Computed values

Compound, Space group, Case, Functional, Remark, Mean electron mass [electron masses], lab value
In1 Na1 O2, "R-3m, #166", -0.75% uniaxial deformation along [0001], PBE+D4, -, 0.27, -
Ag3 Rb1 Se1 Te1, "C2/m, #12", -, r²SCAN+rVV10, -, 0.17, -
ordered Sc0.5Al0.5N, "P3m1, #156", (0001) plane strained biaxially by -1.5%, GGA-PBEsol, doubtful, 0.81, -
Be1 S2 Zn1, "P3m1, #156", +2% uniaxial deformation along [0001], rSCAN, -, 0.51, -
ordered InP0.75Sb0.25, "I-42m, #121", -, GGA-PBEsol, doubtful: the gap is so narrow that the bands may be inverted, 0.02, -
Al1 Na1 S4 Sn1, "I-4, #82", -, r²SCAN, -, 0.57, -
YScAlN3, Imm2, at 12 GPa, BLYP, doubtful, 0.32, -
trigonal Mg3Sb2, -, (0001) plane strained biaxially by -1.5%, GGA-PBEsol, doubtful: the gap is so narrow that the bands may be inverted, 0.28, -
Cu1 S2 Sc1, "P3m1, #156", "+1.6% strain along [0001], no Poisson relaxation", rev-vdW-DF2, -, 0.74, -
O4 Ta1 Y1, "P-4m2, #115", -, r²SCAN, doubtful, 0.74, -
hexagonal La2O2S, P-3m1, "+4.5% biaxial strain in the (0001) plane, other dimensions held", GGA-PBEsol, -, 0.98, -
Al1 As3 Ga2, "I-4m2, #119", +2.25% uniaxial deformation along [100], r²SCAN, -, 0.08, -
CuAu-ordered In0.5Ga0.5P, -, (001) plane strained biaxially by +2%, GGA-PBEsol, -, 0.07, "In0.5Ga0.5P (alloy, F-43m): electron mass 0.092 m_e (film, optically detected cyclotron resonance)"
ordered Sc0.75Al0.25N, "I4/mmm, #139", (001) plane strained biaxially by -0.5%, GGA-PBEsol, doubtful: the gap is so narrow that the bands may be inverted, 0.20, -
Al1 Cu1 Hg1 Se3, "Cm, #8", -, r²SCAN, -, 0.09, -
MoSi2-type OsAl2, -, -, GGA-PBEsol, doubtful: the gap is so narrow that the bands may be inverted, 0.67, -
BaCu2Se2, I4/mmm, -, GGA-PBEsol, doubtful: the gap is so narrow that the bands may be inverted, 0.15, -
Cs1 Na1 S1, "P4/nmm, #129", 1 GPa, r²SCAN, -, 0.62, -
KMgP, P4/nmm, -, GGA-PBE, -, 0.20, -
rock salt PbSe, "Fm-3m, #225", +1.5% uniaxial deformation along [001], WC, -, 0.12, "unstrained PbSe (NaCl type, Fm-3m): electron mass 0.3 m_e (300 K, density-of-states)"
zinc blende CdS, "F-43m, #216", (111) plane strained biaxially by -1.5%, DFT-LDA, -, 0.12, unstrained CdS (phase not stated): electron mass 0.21 m_e (weighted average over directions)
Hg1 O3 Ta1, "C2/m, #12", -, r²SCAN, -, 0.59, -
B1 In3 N4, "R-3m, #166", -, WC, doubtful: the gap is so narrow that the bands may be inverted, 0.10, -
H7 Sr2 Y1, "Immm, #71", -, r²SCAN, -, 0.88, -